DFT results

orthorhombic AcMnO2S (space group Cmcm) by DFT-r2SCAN => volume 18.4 Å³ per atom
monoclinic La2PdPtGa2N2 (space group P21/m) by DFT-PBEsol => volume 17.2 Å³ per atom
Li4Cl3Br (space group Pm-3m), -1.2% biaxial strain in the (001) plane by PET-OMat-S (machine-learned potential) => volume 17.8 Å³ per atom
orthorhombic Sc4BCl6 (space group Pbam) by DFT-r2SCAN => volume 23.9 Å³ per atom [measured: volume = 23.41 Å³/atom (diffraction)]
monoclinic tungsten arsenide WAs2 (space group C2/m) by DFT-PBEsol => volume 16.0 Å³ per atom
tetragonal intermetallic RuRhCo2Al4 (space group I4/mmm) by DFT-r2SCAN => volume 12.3 Å³ per atom
chrysene (C18H12), under 1 GPa pressure by rVV10 => volume 8.7 Å³ per atom [measured: C18H12 (C2/c) at ambient pressure: volume = 9.49 Å³/atom (125 K, diffraction)]
ScSe (space group P63/mmc) by DFT-r2SCAN => volume 20.7 Å³ per atom [measured: ScSe (Fm-3m): volume = 20.09 Å³/atom (diffraction)]
Pd2PtAu (space group R3m) by DFT-r2SCAN => volume 15.7 Å³ per atom
Ag6SnBi (space group P-6m2) by DFT-r2SCAN => volume 19.7 Å³ per atom
tetragonal rubidium barium niobium telluride RbBa5Nb2Te10 (space group I422) by DFT-r2SCAN => volume 39.0 Å³ per atom
monoclinic titanium tin oxide Ti2SnO5 (space group P21/c) by r2SCAN+rVV10 => volume 12.1 Å³ per atom
orthorhombic lead copper oxide PbCu2O3 (space group Cmmm) by MACE-MPA-0 (machine-learned potential) => volume 14.3 Å³ per atom
Ba2CdB2O6 (space group R-3m) by WC => volume 13.4 Å³ per atom
AlB2-type VB2 (space group P6/mmm), [0001] axis strained uniaxially by +3% by N12 => volume 7.9 Å³ per atom [measured: unstrained VB2 (P6/mmm): volume = 7.93 Å³/atom (295 K, diffraction)]
rhombohedral CoNi3GeSi3 (space group R3) by DFT-r2SCAN => volume 11.3 Å³ per atom
orthorhombic intermetallic Hf2Zr6Co3Au (space group C222) by DFT-r2SCAN => volume 19.1 Å³ per atom
trigonal Pb5CdSe3Te3 (space group P3m1) by MACE-MPA-0 (machine-learned potential) => volume 31.5 Å³ per atom
CaPtGe (space group P21/c) by DFT-r2SCAN => volume 20.8 Å³ per atom [measured: CaPtGe (Pnma): volume = 19.59 Å³/atom (diffraction)]
BaSrCdTeO6 (space group Cm) by mBEEF => volume 14.5 Å³ per atom
tetragonal magnesium gallium chromium selenide Mg3Ga2Cr12Se24 (space group I-4m2) by DFT-r2SCAN => volume 21.9 Å³ per atom
Ba2Bi2O2TeS2 (space group C2/m) by DFT-r2SCAN => volume 27.5 Å³ per atom
trigonal HgGa2Si6S2 (space group P-3m1) by r2SCAN+rVV10 => volume 22.1 Å³ per atom
TaMnIrAl (space group F-43m), -0.75% uniaxial strain along [111] by DFT-HSE06 => volume 13.9 Å³ per atom